Computed values

ordered RbI$_{0.25}$Br$_{0.75}$ (Pm$\bar{3}$m) / PET-OMAD-S (machine-learned potential) / mean linear expansion coefficient α at room temperature: 48.87 ppm/K / Grüneisen constant γ at room temperature: 1.957 / constant-pressure heat capacity (Cp) at room temperature: 53.72 J/(mol K) / entropy at 298.15 K: 112.90 J/(mol K)
SrHBr (strontium hydride bromide) (P4/nmm) / DFT (PBEsol) / mean linear expansion coefficient α at room temperature: 21.45 ppm/K / Grüneisen constant γ at room temperature: 1.614 / constant-pressure heat capacity (Cp) at room temperature: 57.99 J/(mol K) / entropy at 298.15 K: 89.13 J/(mol K)
ε-zirconium(II) hydride (ZrH2) (I4/mmm), external pressure of 10 GPa / DFT (PBEsol) / min. optical phonon freq. at Γ (imag. as negative): 1172 cm-1 / mean linear expansion coefficient α at room temperature: 4.011 ppm/K / Grüneisen constant γ at room temperature: 1.133 / constant-pressure heat capacity (Cp) at room temperature: 27.993 J/(mol K) / entropy at 298.15 K: 31.86 J/(mol K); vs experiment: ZrH2 (I4/mmm) at ambient pressure: linear thermal expansion coefficient = 9.3 10⁻⁶/K (polycrystal, 297 to 573 K, X-ray diffraction), heat capacity = 31 J/(mol K) (single crystal, 298 K), standard entropy = 35 J/(mol K) (single crystal, 298 K)
L12 ScAl3 (Pm-3m), at 10 GPa / DFT (PBEsol) / min. optical phonon freq. at Γ (imag. as negative): 278.9 cm-1 / mean linear expansion coefficient α at room temperature: 8.334 ppm/K / Grüneisen constant γ at room temperature: 1.402 / constant-pressure heat capacity (Cp) at room temperature: 87.28 J/(mol K) / entropy at 298.15 K: 81.76 J/(mol K); vs experiment: ScAl3 (Pm-3m) at ambient pressure: linear thermal expansion coefficient = 16 10⁻⁶/K (polycrystal, 298 to 1173 K, push-rod dilatometry)
BaAgAs (P63/mmc) / DFT (PBEsol) / min. optical phonon freq. at Γ (imag. as negative): 64.11 cm-1 / mean linear expansion coefficient α at room temperature: 14.82 ppm/K / α$_{⊥c}$(300 K): 13.52 ppm/K / linear thermal expansion coefficient parallel to the c axis at room temperature: 17.43 ppm/K / Grüneisen constant γ at room temperature: 1.479 / constant-pressure heat capacity (Cp) at room temperature: 74.52 J/(mol K)
Ta$_{2}$MoB$_{2}$ (P4/mbm) / PBEsol, quasi-harmonic to first order, at constant pressure / isobaric heat capacity C$_{p}$ at room temperature (PBEsol): 99.5 J/(mol K)
wurtzite indium mononitride (InN) (P6$_{3}$mc) / DFT (PBEsol) / entropy at 298.15 K: 45.98 J/(mol K); vs experiment: standard entropy = 43.5 J/(mol K) (hexagonal, 298 K)
α-quartz beryllium difluoride (BeF2) / DFT (PBEsol) / entropy at 298.15 K: 55.02 J/(mol K); vs experiment: standard entropy = 53.4 J/(mol K) (298.15 K, evaluated compilation)
CaAuHg (P$\bar{6}$2m) / PET-OMAD, quasi-harmonic to first order, at constant pressure, on a structure that the potential relaxed and DFT didn't / constant-pressure heat capacity at room temperature from a machine-learning potential: 75.9 J/(mol K)
Ba3TaCuAs4 (P212121), temperature: 300 / self-consistent phonons (a learned potential corrected by r2SCAN, on DFT's structure as the potential relaxed it when warm) / vibrational free energy at room temperature from SCPH with an r2SCAN-corrected potential: -51.7 meV atom⁻¹ / lattice vibrational entropy at room temperature (SCPH, ML force field corrected to r2SCAN): 382.5 J/(mol K) / lowest temperature of dynamical stability from SCPH with an r2SCAN-corrected MLIP: 0.0 K / degree of anharmonicity σ at room temperature from SCPH with a machine-learned potential corrected to r2SCAN, neglecting zero-point vibrations: 0.23
BAlN$_{2}$ (P$\bar{4}$m2) / DFT (PBEsol) / min. optical phonon freq. at Γ (imag. as negative): 423.4 cm-1 / mean linear expansion coefficient α at room temperature: 3.350 ppm/K / α$_{⊥c}$(300 K): 3.964 ppm/K / linear thermal expansion coefficient parallel to the c axis at room temperature: 2.121 ppm/K / Grüneisen constant γ at room temperature: 1.008 / constant-pressure heat capacity (Cp) at room temperature: 51.88 J/(mol K)
cubic barium difluoride (BaF2) (Fm$\bar{3}$m) / DFT (PBEsol) / mean linear expansion coefficient α at room temperature: 17.93 ppm/K / Grüneisen constant γ at room temperature: 1.682 / constant-pressure heat capacity (Cp) at room temperature: 71.61 J/(mol K) / entropy at 298.15 K: 95.34 J/(mol K); vs experiment: Grüneisen parameter = 1.57 (CaF2 structure, thermodynamic), heat capacity = 71.1 J/(mol K) (300.7 K), standard entropy = 23.03 cal/(mol K) (298 K)
xenotime-type scandium(III) phosphate (ScPO4) / PET-OMAD-S (machine-learned potential) / min. optical phonon freq. at Γ (imag. as negative): 119.1 cm-1 / mean linear expansion coefficient α at room temperature: 5.139 ppm/K / α$_{⊥c}$(300 K): 4.429 ppm/K / linear thermal expansion coefficient parallel to the c axis at room temperature: 6.561 ppm/K / Grüneisen constant γ at room temperature: 0.896 / constant-pressure heat capacity (Cp) at room temperature: 99.00 J/(mol K); vs experiment: linear thermal expansion coefficient = 5.5 10⁻⁶/K (zircon, 293 to 1473 K, average over axes, high-temperature XRD), linear thermal expansion coefficient = 8.4 10⁻⁶/K (zircon, along c, 293 to 1473 K, high-temperature XRD), heat capacity = 93.05 J/(mol K) (298 K)
half-Heusler ZrRhSb / r2SCAN+rVV10, harmonic / r2SCAN phonon entropy S$_{ph}$(298 K): 96.6 J/(mol K) / ω$_{min}$ at cell-doubling q-points (r2SCAN, negative if imaginary): 105 cm-1 / highest zone-centre mode frequency from r²SCAN, neglecting LO–TO splitting: 211 cm-1 / ⟨ω$_{ph}$⟩ (r2SCAN): 168 cm-1 / DFT-r2SCAN zero point energy: 31.2 meV atom⁻¹ / r2SCAN ratio of the top to the bottom of the first phonon gap (1 if gapless): 1
CsMgScTe$_{3}$ (Cmcm), element: Cs / a learned potential, harmonic, on a structure that the potential relaxed and DFT didn't / ω$_{upper}$/ω$_{lower}$ of the lowest phonon gap (MLIP, 1 if none): 1.06 / vibrational zero-point energy calculated with a machine learning force field: 23.4 meV atom⁻¹ / vibrational entropy at 298 K by a learned potential: 258.6 J/(mol K) / average vibrational frequency of Cs from a machine-learning potential: 54 cm-1 / √⟨u²⟩ per Cartesian direction for Cs at T = 298 K (machine-learned force field): 0.158 Å
Be (beryllium) (P6$_{3}$/mmc) / DFT (PBEsol) / min. optical phonon freq. at Γ (imag. as negative): 468.1 cm-1 / mean linear expansion coefficient α at room temperature: 9.994 ppm/K / α$_{⊥c}$(300 K): 11.02 ppm/K / linear thermal expansion coefficient parallel to the c axis at room temperature: 7.934 ppm/K / Grüneisen constant γ at room temperature: 1.134 / constant-pressure heat capacity (Cp) at room temperature: 15.68 J/(mol K); vs experiment: linear thermal expansion coefficient = 11.5 10⁻⁶/K (fibre), linear thermal expansion coefficient = 12.3 10⁻⁶/K (hcp, in the basal plane, 293 K), linear thermal expansion coefficient = 11 10⁻⁶/K (along c, 291 to 593 K, X-ray diffraction), Grüneisen parameter = 1.16, heat capacity = 16.5 J/(mol K) (298 K)
MgFeB$_{2}$ (Pnma) / a learned potential, quasi-harmonic to first order, at constant pressure, on a structure that the potential relaxed and DFT didn't / constant-pressure heat capacity at room temperature from a machine-learning potential: 74.4 J/(mol K)
cubic Laves phase yttrium dialuminide (YAl2) / DFT (PBEsol) / min. optical phonon freq. at Γ (imag. as negative): 159.1 cm-1 / mean linear expansion coefficient α at room temperature: 11.30 ppm/K / Grüneisen constant γ at room temperature: 1.470 / constant-pressure heat capacity (Cp) at room temperature: 70.68 J/(mol K) / entropy at 298.15 K: 84.33 J/(mol K)
Ga$_{2}$AlN$_{3}$ (P3m1) / PET-OMAD-S (machine-learned potential) / min. optical phonon freq. at Γ (imag. as negative): 118.6 cm-1 / mean linear expansion coefficient α at room temperature: 3.681 ppm/K / α$_{⊥c}$(300 K): 3.735 ppm/K / linear thermal expansion coefficient parallel to the c axis at room temperature: 3.574 ppm/K / Grüneisen constant γ at room temperature: 0.799 / constant-pressure heat capacity (Cp) at room temperature: 102.90 J/(mol K)
elpasolite Cs$_{2}$LiLuCl$_{6}$ / PBEsol, harmonic / maximum lattice vibrational frequency at the PBEsol level: 288 cm-1 / most negative phonon frequency (PBEsol, 0 if no imaginary modes): 0 cm-1 / minimum PBEsol ω$_{opt}$ at Γ (< 0 if imaginary): 49 cm-1 / harmonic lattice specific heat at 298 K computed with the PBEsol functional: 240 J/(mol K) / octahedral rotation mode frequency from PBEsol (negative values denote imaginary modes): 49 cm-1
Rb3KF4 (Pm-3m) / DFT (PBEsol) / mean electronic dielectric constant ε$_{∞}$: 2.113 / mean linear expansion coefficient α at room temperature: 36.24 ppm/K / Grüneisen constant γ at room temperature: 1.750 / constant-pressure heat capacity (Cp) at room temperature: 202.80 J/(mol K) / entropy at 298.15 K: 313.60 J/(mol K) / orientationally averaged refractive index in the long-wavelength limit: 1.454
delafossite CuInO2 (R-3m) / DFT (PBEsol) / min. optical phonon freq. at Γ (imag. as negative): 123.5 cm-1 / mean linear expansion coefficient α at room temperature: 4.175 ppm/K / α$_{⊥c}$(300 K): 4.988 ppm/K / linear thermal expansion coefficient parallel to the c axis at room temperature: 2.550 ppm/K / Grüneisen constant γ at room temperature: 0.646 / constant-pressure heat capacity (Cp) at room temperature: 80.88 J/(mol K)
LaNi$_{2}$H$_{7}$ (Amm2) / PET-MAD, harmonic (on a structure that the potential relaxed and DFT didn't) / ω$_{upper}$/ω$_{lower}$ of the lowest phonon gap (MLIP, 1 if none): 1.13 / vibrational zero-point energy calculated with a machine learning force field: 142.3 meV atom⁻¹ / vibrational entropy at 298 K by a learned potential: 125 J/(mol K) / harmonic vibrational heat capacity at T = 298 K using a machine-learning force field (MLFF): 108 J/(mol K)
Ta$_{3}$NTe$_{3}$ (P6$_{3}$/m), element: Te / a learned potential, harmonic, at constant volume, on a structure that the potential relaxed and DFT didn't / harmonic vibrational heat capacity at T = 298 K using a machine-learning force field (MLFF): 163.8 J/(mol K)
rutile-type magnesium dihydride (MgH2) / DFT (PBEsol) / min. optical phonon freq. at Γ (imag. as negative): 181.7 cm-1 / linear thermal expansion coefficient parallel to the c axis at room temperature: 6.772 ppm/K / constant-pressure heat capacity (Cp) at room temperature: 36.24 J/(mol K) / entropy at 298.15 K: 32.79 J/(mol K); vs experiment: heat capacity = 35.4 J/(mol K) (single crystal, 298 K), standard entropy = 31.1 J/(mol K) (single crystal, 298 K)
LiICl$_{4}$ (lithium tetrachloroiodate) (P$\bar{1}$) / r2SCAN+D4, harmonic / r2SCAN ratio of the top to the bottom of the first phonon gap (1 if gapless): 1.04 / DFT-r2SCAN zero point energy: 29.3 meV atom⁻¹ / r2SCAN phonon entropy S$_{ph}$(298 K): 222.6 J/(mol K)
half-Heusler YNiBi / DFT (PBEsol) / mean linear expansion coefficient α at room temperature: 11.41 ppm/K / Grüneisen constant γ at room temperature: 1.690 / constant-pressure heat capacity (Cp) at room temperature: 73.20 J/(mol K) / entropy at 298.15 K: 111.78 J/(mol K)
CsLa$_{2}$CuTeS$_{3}$ (Cmcm) / PBEsol, quasi-harmonic to first order, at constant pressure, with the electrons' part, if any / isobaric heat capacity C$_{p}$ at room temperature (PBEsol): 195.2 J/(mol K)
B2 YZn / PBEsol, quasi-harmonic to first order, at constant pressure, with the electrons' part, if any / isobaric heat capacity C$_{p}$ at room temperature (PBEsol): 50.8 J/(mol K)
TlBiS$_{2}$ (thallium bismuth disulfide) (R$\bar{3}$m) / PET-OMAD-S (machine-learned potential) / min. optical phonon freq. at Γ (imag. as negative): 42.18 cm-1 / mean linear expansion coefficient α at room temperature: 24.33 ppm/K / Grüneisen constant γ at room temperature: 2.030 / constant-pressure heat capacity (Cp) at room temperature: 100.72 J/(mol K) / entropy at 298.15 K: 181.40 J/(mol K)
NaHfReH$_{6}$ (F$\bar{4}$3m) / PBEsol, harmonic, at constant volume / harmonic lattice specific heat at 298 K computed with the PBEsol functional: 117.9 J/(mol K)
CsCaLaTe$_{3}$ (Cmcm), element: Cs / PBEsol, harmonic / top-to-bottom frequency ratio of the lowest-lying gap in the PBEsol phonon spectrum (1 when there is no gap): 1.32 / harmonic ZPVE at the GGA-PBEsol level: 17.0 meV atom⁻¹ / phonon entropy at 298 K calculated with the PBEsol functional: 308.4 J/(mol K) / average Cs vibrational frequency (PBEsol): 39 cm-1 / mean force constant of Cs (PBEsol): 14 N/m / 1D u$_{rms}$ (Cs, 0 K, PBEsol): 0.0626 Å